DFT results

1. ZrSnS₄ in C2/m: r2SCAN+D3(BJ) lowest photon energy hν with α ≥ 10 μm⁻¹ 1.908 eV, reflectance R at λ = 589 nm 33.06 %, index of refraction at 589 nm 3.491, extinction coefficient k at 589 nm 0.831, index of refraction at 193 nm 2.455, extinction coefficient k at 193 nm 2.288
2. Li₂RhO₃ in C2/m: constrained RPA (on r2SCAN's bands without spin) on-site exchange interaction J of the frontier d bands in the constrained random-phase approximation 0.23 eV, ion-to-ion electron-transfer cost over the orbitals' spread due to hopping 1.28, cRPA U/W ratio of the frontier d bands 1.68, cRPA Hubbard U for the frontier d bands 2.7 eV
3. FeIr3Al2 in P-3m1: HISS magnetization M 0.8 μB/atom
4. Ti₂O₃F in Pmn2₁: r2SCAN+U calculated band gap of the insulating spin channel 3.53 eV
5. AgTaSe3 in Cmcm: r2SCAN imaginary part of the interband dielectric function at 0.5 eV 4.2, imaginary part of the interband dielectric function at 0.75 eV 4.0, imaginary part of the interband dielectric function at 1 eV 3.3, imaginary part of the interband dielectric function at 1.25 eV 3.5, imaginary part of the interband dielectric function at 1.5 eV 4.2, imaginary part of the interband dielectric function at 2 eV 7.1
6. TlMgTeI in P3m1: r2SCAN+rVV10 ⟨q_Bader⟩(Tl) 0.54 e, ⟨q_Bader⟩(Mg) 1.61 e, ⟨q_Bader⟩(Te) -1.45 e, ⟨q_Bader⟩(I) -0.71 e
7. Ce₂N₂Se in P3̄m1: r2SCAN maximum phonon frequency 568 cm⁻¹, highest Γ-point LO phonon wavenumber 566 cm⁻¹, mean vibrational frequency 243 cm⁻¹, Debye temp. (from avg. phonon frequency) 466 K, max. phononic bandgap width 0 cm⁻¹, E_ZPE 45.2 meV atom⁻¹
8. CaIrO3 in R-3: r2SCAN bulk modulus B 152 GPa [observed: CaIrO3 (Cmcm): bulk modulus = 180.2 GPa (powder, in situ x-ray diffraction under pressure)]
9. C₄H₁₂Al₂B₁₂Cl₁₂ in P2₁/c, at a pressure of 1 GPa: HSE06+D3 cell volume per atom 14 A^3/atom [observed: C4H12Al2B12Cl12 (P21/c) at ambient pressure: volume = 15.47 Å³/atom (100 K, diffraction)]
10. Cs₃Bi₃NpSe₈ in R3̄m: r2SCAN+rVV10 conduction-band effective mass 9.40 m₀
11. a-Si₄N₂O₅: HSE06 (remark: a learned potential made the glass) calculated tail-to-tail band gap 5.45 eV
12. Fm3̄m ScSe(100)/Pm3̄m MgPd(111) interface: r2SCAN+rVV10 interfacial work of separation 1.79 J/m2, minimum distance across the interface d_min 2.57 Å, contact potential difference Φ(ScSe) − Φ(MgPd) -1.34 eV